Calculated properties

HSE06 predicts that Co2Pt2Ni3Al7 [P4/mmm] (+2% biaxial strain in the (001) plane, other dimensions held) has a calculated band gap of 0.00 eV.
MS2 predicts that ScCaS2 [P63/mmc] has a density of states within about 0.2 eV of the Fermi level of 0.416 states/eV per atom.
r²SCAN+U predicts that UGaLiBr6 [P-31c] has a volume of 32.9 Å³ per atom.
r2SCAN gives Al2PtIrNi2Ti2 [P-4m2] a net magnetic moment of 0.00 μB per atom.
When Cu2GeSe3 (Imm2) is measured, the band gap is 0.78 eV. HSE12s+SOC gives orthorhombic Cu2GeSe3 [Imm2] (remark: doubtful) a calculated smallest direct gap of 0.287 eV.
r2SCAN predicts that MgAlO5P [P21/c] (at 600 K) has a lattice thermal conductivity (a) of 4.1 W/(m K), a lattice thermal conductivity (b) of 4.2 W/(m K) and a lattice thermal conductivity (c) of 3.9 W/(m K).
r²SCAN with HSE06 band edges predicts that Y_Al in Al3YN4 [Cm] (site 2a at 0.24 0 0.89, in the growth that favours it most) has a formation energy with Fermi level in mid gap of 0.30 eV.
r2SCAN predicts that BaMgZn2 [Pnma] (remark: metallic, and in good metals electrons carry most of the heat) has a bulk over shear modulus of 2.24, a longitudinal sound speed of 3.40 km/s, a transverse sound speed of 1.80 km/s, a mean sound speed of 2.01 km/s, a Debye temperature of 199 K and a minimum lattice thermal conductivity of 0.43 W/(m K).
r²SCAN+rVV10 predicts that PtSeS [C2/m] (at 600 K) has a lattice thermal conductivity (a) of 1.9 W/(m K), a lattice thermal conductivity (b) of 42 W/(m K) and a lattice thermal conductivity (c) of 35 W/(m K).
r²SCAN+U predicts that MnSO4F [P-1] has a net magnetic moment of 0.57 μB per atom.
r2SCAN gives V5FeNi2 [P-4m2] a calculated band gap of 0.00 eV.
HSE06 + SOC predicts that AuPS4 [P-1] has a undoped Seebeck coefficient (900 K) of -180 μV/K.
r2SCAN gives Nb2B [I4/m] a net magnetic moment of 0.00 μB per atom.
r2SCAN gives Al3Pd2La [Cmcm] an interband ε2 (3 eV) of 9.7 and an interband ε2 (5 eV) of 9.2.
r²SCAN+rVV10 predicts that Bi2La3Se [P-3m1] has a field gradient Vzz (Bi) of 2.33 ×10²¹ V/m², a field gradient's asymmetry (Bi) of 0.00, a quadrupole coupling size (Bi) of 23.8 MHz, a highest NQR line (Bi) of 3.97 MHz, a field gradient Vzz (Se) of -3.11 ×10²¹ V/m² and a field gradient's asymmetry (Se) of 0.00.
r2SCAN gives Cu4SrSi [Cmmm] a shear modulus of 44 GPa and a Young's modulus of 116 GPa.
r2SCAN predicts that LaRuRh2Ga4 [R-3m] has a field gradient Vzz (La) of 3.22 ×10²¹ V/m², a field gradient's asymmetry (La) of 0.00, a quadrupole coupling size (La) of 16.1 MHz, a highest NQR line (La) of 3.44 MHz, a field gradient Vzz (Ru) of -3.00 ×10²¹ V/m² and a field gradient's asymmetry (Ru) of 0.00.
HSE06 gives a Hf_Ga-Ti_Ga pair in β-Ga2O3 [C2/m] a binding energy (positive if they attract) (Fermi level at the host's own trapped hole's level) of -0.30 eV, a binding energy (positive if they attract) (Fermi level at mid-gap) of -0.30 eV, a binding energy (positive if they attract) (Fermi level at the conduction band's bottom) of 0.08 eV and a binding energy (positive if they attract) (between neutral defects) of 0.08 eV.
r2SCAN gives La2Ir2Zn [C2/c] an electrons per atom (filled shells, Zn 3d) of 9.9 and a band centre from the Fermi level (filled shells, Zn 3d) of -7.19 eV.
PET-OMat-S (machine-learned potential) gives scheelite-type BaWO4 [I41/a] a volume of 17.7 Å³ per atom.
r2SCAN predicts that a (210)-oriented Ti3P-type Nb3Si surface [P42/n] has a work function of 3.96 eV.
HSE06 gives Sc3SeBr7 [P3m1] a calculated layer band gap of 3.68 eV.
PBEsol gives Ca4N2ClI [P-6m2] a bulk modulus of 60 GPa.
PBE0 gives a Ga_Hf-Y_Zr pair in ZrHfO4 [Pc] (an ordered alloy) (remark: the host may rearrange around Ga_Hf–Y_Zr(+1); the host may rearrange around Ga_Hf(+1)) a binding energy (positive if they attract) (Ga_Hf(+1) + Y_Zr(0) → Ga_Hf–Y_Zr(+1)) of 1.22 eV.
r²SCAN + SOC predicts that Fe3VZr2 [P63/mmc] has an orbital moments (spins along a, V) of -0.026 μB.
r²SCAN+rVV10 with HSE06 band edges gives Se on Zn's site in Zn2TeSe [Cm] (site 2a at 0.24 0 0.75) a zero phonon line (hole capture at charge -1) of 1.41 eV, a relaxation energy (hole capture at charge -1) of 0.86 eV, a mean phonon energy (hole capture at charge -1) of 9 meV, a lower bound on the Huang Rhys factor (hole capture at charge -1) of 90.2, a classical barrier to nonradiative capture (hole capture at charge -1) of 0.09 eV and an emission peak if radiative (hole capture at charge -1) of 0.55 eV.
r²SCAN+rVV10 predicts that face-centered cubic Pt (100)/orthorhombic NiGe (001) has a work of separation of 4.04 J/m², a shortest distance across of 2.36 Å and a contact potential of 1.26 eV.
r2SCAN predicts that Cu2SrGeP [I4mm] has a quadrupole coupling size (Cu) of 5.16 MHz, a highest NQR line (Cu) of 2.66 MHz, a field gradient Vzz (Ge) of 11.1 ×10²¹ V/m², a field gradient's asymmetry (Ge) of 0.00, a quadrupole coupling size (Ge) of 52.6 MHz and a highest NQR line (Ge) of 8.77 MHz.
HSE06@PBE gives a sheet of BiOI (+2.25% biaxial strain in its plane) an ionization potential of 7.01 eV.
r²SCAN + SOC gives Bi2MgTiO6 [R3] a valence spin splitting of 19 meV, a conduction spin splitting of 34 meV and a conduction spin splitting coefficient α of 0.28 eV Å.
r2SCAN gives CoRh2Pt [P4/mmm] an interband ε2 (3 eV) of 14 and an interband ε2 (5 eV) of 5.0.
r2SCAN gives La3WO6(BO3) [P63] (remark: signs depend on the cell's orientation) a piezoelectric stress coefficient (e14) of -0.14 C/m², a piezoelectric stress coefficient (e15) of 0.46 C/m², a piezoelectric stress coefficient (e31) of 1.80 C/m² and a piezoelectric stress coefficient (e33) of 2.93 C/m².